First-principles data

Formula & Symmetry & Case & lab value & Functional & Theoretical band gap Eg [eV] \\
\hline
magnesium germanium nitride & P3m1 & -3% isotropic strain within the (0001) plane & MgGeN2 (Pna21): band gap 4.28 eV (film, optical transmittance) & HSE & 1.76 \\
LiNi2Si & Fm-3m & - & - & r²SCAN & 0.00 \\
BeZnS2 & P-4m2 & +0.5% uniaxial strain along [100] & - & GGA-PBEsol & 2.92 \\
Ca2BeF6 & C2/c & - & - & DD-r²SCANH & 13.49 \\
wurtzite germanium carbide & P63mc & 3 GPa & - & GW (G₀W₀@PBEsol) & 3.16 \\
wurtzite magnesium selenide & - & - & MgSe (zincblende, F-43m): band gap 4.0 eV & GW (G₀W₀@PBE) & 4.08 \\
GaSeI & Pmn21 & - & - & HSE06+D3 & 2.03 \\
KTlPb2S3 & C2/m & - & - & r²SCAN+rVV10 & 1.22 \\